Simulation summary

We ran r2SCAN on SrAg2MnS4 (I-42m) and found that its energy above hull is 80 meV/atom, its cohesive energy is 3.70 eV/atom, its states at Fermi level is 0.36 per eV per atom, its unenhanced Sommerfeld coefficient is 6.88 mJ/(mol K²) and its density is 4.65 g/cm³.
When CrSnRuO6 (P4_2nm, tetragonal) is calculated with r2SCAN+U, the vibrational entropy (50 K) is 4.5 J/(mol K), the vibrational entropy (100 K) is 26.1 J/(mol K), the vibrational entropy (200 K) is 87.3 J/(mol K), the vibrational entropy (298 K) is 144.9 J/(mol K), the vibrational entropy (600 K) is 276.3 J/(mol K) and the vibrational entropy (1000 K) is 384.3 J/(mol K).
We ran PBEsol+DMFT on a (001)-oriented Pd8CuSi2 surface (Immm, orthorhombic) (thickness t = 5.7 Å) and found that its electronic heat capacity coefficient γ is 17.56 mJ/(mol K²).
We ran r2SCAN on Ni8SbAs2 (C2/m) and found that its energy above hull is 22 meV/atom, its cohesive energy is 4.30 eV/atom, its states at Fermi level is 0.44 per eV per atom, its unenhanced Sommerfeld coefficient is 11.6 mJ/(mol K²), its density is 9.19 g/cm³ and its formation energy with spin-orbit coupling is -0.162 eV/atom.
When ordered In1.5Ga0.5O3 (R-3, rhombohedral) is calculated with a learned potential, harmonic, on a structure that the potential relaxed and DFT didn't, the ratio of the lowest phonon gap's upper edge to its lower (1 if there is no gap) by a learned potential is 1.01, the zero-point energy by a learned potential is 65.5 meV per atom and the vibrational entropy at 298 K by a learned potential is 94.5 J/(mol K).
We ran r2SCAN on MgSiO3 post-perovskite (Cmcm, orthorhombic) and found that its lowest optical phonon at the zone centre (negative if imaginary) is 205.4 cm⁻¹, its mean linear thermal expansion coefficient at 300 K is 8.198 10⁻⁶/K, its mean Grüneisen parameter at 300 K is 1.698, its heat capacity at constant pressure at 300 K is 80.65 J/(mol K) and its entropy at 298.15 K is 55.45 J/(mol K). When MgSiO3 (Pbca) is measured, the Grüneisen parameter is 1.05 (single crystal, 295 K). When MgSiO3 (enstatite, Pbca) is measured, the standard entropy is 67.86 J/(mol K) (298 K). When MgSiO3 (orthoenstatite, Pbca) is measured, the linear thermal expansion coefficient is 12 10⁻⁶/K (mean up to 1000 C, approximate). When MgSiO3 (phase not stated) is measured, the heat capacity is 19.56 cal/(mol K) (298 K).
When LaRuSi (P4/nmm, tetragonal) is calculated with PBEsol, the lowest optical phonon at the zone centre (negative if imaginary) is 98.76 cm⁻¹, the mean linear thermal expansion coefficient at 300 K is 6.116 10⁻⁶/K, the mean Grüneisen parameter at 300 K is 0.703, the heat capacity at constant pressure at 300 K is 70.11 J/(mol K) and the entropy at 298.15 K is 96.96 J/(mol K).
When Ti2VPtN (P4/mmm, tetragonal) (biaxial ε∥ = -0.5%, (110) plane) is calculated with PBEsol+DMFT, the electronic heat capacity coefficient γ is 10.850 mJ/(mol K²).
We ran r2SCAN+rVV10 on C4H8BNaO4 (C2/c, monoclinic) and found that its vibrational entropy (50 K) is 23 J/(mol K), its vibrational entropy (100 K) is 65 J/(mol K), its vibrational entropy (200 K) is 135 J/(mol K), its vibrational entropy (298 K) is 193 J/(mol K), its vibrational entropy (600 K) is 347 J/(mol K) and its vibrational entropy (1000 K) is 508 J/(mol K).
We ran r2SCAN on MgPd3Sn (C2/c) and found that its energy above hull is 33 meV/atom, its cohesive energy is 4.06 eV/atom, its states at Fermi level is 0.31 per eV per atom, its unenhanced Sommerfeld coefficient is 3.70 mJ/(mol K²), its density is 9.43 g/cm³ and its formation energy with spin-orbit coupling is -0.603 eV/atom.
We ran PBEsol+DMFT on ordered W0.5Mo0.5Al (Pm, monoclinic) (in the WMoNi2 lattice) and found that its electronic heat capacity coefficient γ is 2.208 mJ/(mol K²).
When NaTl-type NaIn is calculated with r2SCAN, the energy above hull is 0.0 meV/atom, the cohesive energy is 1.99 eV/atom, the states at Fermi level is 0.14 per eV per atom, the unenhanced Sommerfeld coefficient is 0.66 mJ/(mol K²) and the density is 4.66 g/cm³. In the lab, it shows a density of 4.7 g/cm³ (B32).
When 211 MAX phase V2AlC (uniaxial strain ε = +1.5% along [1-100]) is calculated with PBEsol+DMFT, the electronic heat capacity coefficient γ is 6.832 mJ/(mol K²). In experiments on unstrained V2AlC (MAX phase, P63/mmc), the Sommerfeld coefficient is 9.08 mJ/(mol K²) (low-temperature heat capacity).
When Heusler TiRu2Al (Fm-3m, cubic) is calculated with PBEsol+DMFT, the electronic heat capacity coefficient γ is 9.828 mJ/(mol K²).
When V2Re7 (P-3m1, trigonal) is calculated with PBEsol+DMFT, the electronic heat capacity coefficient γ is 16.308 mJ/(mol K²).
We ran PET-OMAD-S (machine-learned potential) on SnPb3 (Pm-3m, cubic) and found that its mean linear thermal expansion coefficient at 300 K is 30.94 10⁻⁶/K, its mean Grüneisen parameter at 300 K is 2.817, its heat capacity at constant pressure at 300 K is 107.04 J/(mol K) and its entropy at 298.15 K is 248.92 J/(mol K).
When Pd4Au3Al (I4/mmm) is calculated with PBEsol+DMFT, the electronic heat capacity coefficient γ is 3.768 mJ/(mol K²).
We ran r2SCAN on BaMgAsF (P4/nmm, tetragonal) and found that its vibrational entropy (50 K) is 14.4 J/(mol K), its vibrational entropy (100 K) is 44.8 J/(mol K), its vibrational entropy (200 K) is 96.8 J/(mol K), its vibrational entropy (298 K) is 132.8 J/(mol K), its vibrational entropy (600 K) is 200.0 J/(mol K) and its vibrational entropy (1000 K) is 250.4 J/(mol K).
We ran r2SCAN on La4N2S3 (Pnnm, orthorhombic) and found that its vibrational entropy (50 K) is 27.9 J/(mol K), its vibrational entropy (100 K) is 89.1 J/(mol K), its vibrational entropy (200 K) is 196.2 J/(mol K), its vibrational entropy (298 K) is 273.6 J/(mol K), its vibrational entropy (600 K) is 421.2 J/(mol K) and its vibrational entropy (1000 K) is 533.7 J/(mol K).
We ran r2SCAN on V2Ru5P (Pbam, orthorhombic) and found that its energy above hull is 0.0 meV/atom, its cohesive energy is 5.94 eV/atom, its states at Fermi level is 0.35 per eV per atom, its unenhanced Sommerfeld coefficient is 6.48 mJ/(mol K²) and its density is 10.17 g/cm³.
We ran r2SCAN on Pt7InGe2 (I4/mmm, tetragonal) and found that its energy above hull is 4 meV/atom, its cohesive energy is 5.43 eV/atom, its states at Fermi level is 0.34 per eV per atom, its unenhanced Sommerfeld coefficient is 8.1 mJ/(mol K²), its density is 16.47 g/cm³ and its formation energy with spin-orbit coupling is -0.395 eV/atom.
When NaYbP2S6 (P-1, triclinic) is calculated with r2SCAN+rVV10, the energy above hull is 50 meV/atom, the cohesive energy is 3.83 eV/atom, the states at Fermi level is 0.52 per eV per atom, the unenhanced Sommerfeld coefficient is 12.3 mJ/(mol K²), the density is 3.24 g/cm³ and the formation energy with spin-orbit coupling is -0.940 eV/atom.
We ran r2SCAN on BaCaF2 (R-3m) and found that its isochoric heat capacity (50 K) is 30.0 J/(mol K), its isochoric heat capacity (100 K) is 62.4 J/(mol K), its isochoric heat capacity (200 K) is 86.8 J/(mol K), its isochoric heat capacity (298 K) is 93.6 J/(mol K), its isochoric heat capacity (600 K) is 98.0 J/(mol K) and its isochoric heat capacity (1000 K) is 99.2 J/(mol K).
We ran r2SCAN on ordered Cd0.8Zn0.2O (I4, tetragonal) and found that its vibrational entropy (50 K) is 4.8 J/(mol K), its vibrational entropy (100 K) is 16.8 J/(mol K), its vibrational entropy (200 K) is 39.0 J/(mol K), its vibrational entropy (298 K) is 55.6 J/(mol K), its vibrational entropy (600 K) is 88.2 J/(mol K) and its vibrational entropy (1000 K) is 113.2 J/(mol K).
We ran r2SCAN on CsH2PO2 (Pnma, orthorhombic) and found that its isochoric heat capacity (50 K) is 46.8 J/(mol K), its isochoric heat capacity (100 K) is 65.4 J/(mol K), its isochoric heat capacity (200 K) is 77.4 J/(mol K), its isochoric heat capacity (298 K) is 88.2 J/(mol K), its isochoric heat capacity (600 K) is 114.6 J/(mol K) and its isochoric heat capacity (1000 K) is 131.4 J/(mol K).
We ran r2SCAN on antifluorite Li2S (Fm-3m, cubic) and found that its isochoric heat capacity (50 K) is 4.8 J/(mol K), its isochoric heat capacity (100 K) is 23.1 J/(mol K), its isochoric heat capacity (200 K) is 51.0 J/(mol K), its isochoric heat capacity (298 K) is 62.4 J/(mol K), its isochoric heat capacity (600 K) is 71.4 J/(mol K) and its isochoric heat capacity (1000 K) is 73.5 J/(mol K).
We ran r2SCAN on BaAu2AlSn (P4/nmm, tetragonal) and found that its energy above hull is 47 meV/atom, its cohesive energy is 3.80 eV/atom, its states at Fermi level is 0.51 per eV per atom, its unenhanced Sommerfeld coefficient is 6.05 mJ/(mol K²), its density is 9.19 g/cm³ and its formation energy with spin-orbit coupling is -0.666 eV/atom.
We ran r2SCAN on Ca2FePtO6 (P2_1/c, monoclinic) and found that its energy above hull is 47 meV/atom, its cohesive energy is 5.14 eV/atom, its states at Fermi level is 0.41 per eV per atom, its unenhanced Sommerfeld coefficient is 9.6 mJ/(mol K²), its density is 6.34 g/cm³ and its formation energy with spin-orbit coupling is -2.001 eV/atom.
We ran r2SCAN on Sr2BiI (R-3m, rhombohedral) and found that its entropy at 298.15 K is 205.96 J/(mol K).
When ZrRhIn2 (I4/mmm) is calculated with r2SCAN, the energy above hull is 52 meV/atom, the cohesive energy is 4.53 eV/atom, the states at Fermi level is 0.65 per eV per atom, the unenhanced Sommerfeld coefficient is 6.12 mJ/(mol K²) and the density is 8.96 g/cm³.
We ran PBEsol+DMFT on Sc2RuIr (P4/mmm) and found that its electronic heat capacity coefficient γ is 4.364 mJ/(mol K²).
We ran r2SCAN, harmonic, at constant volume on TaCu3Po3Se (R3m, rhombohedral) and found that its harmonic heat capacity at 298 K by r2SCAN is 192.8 J/(mol K).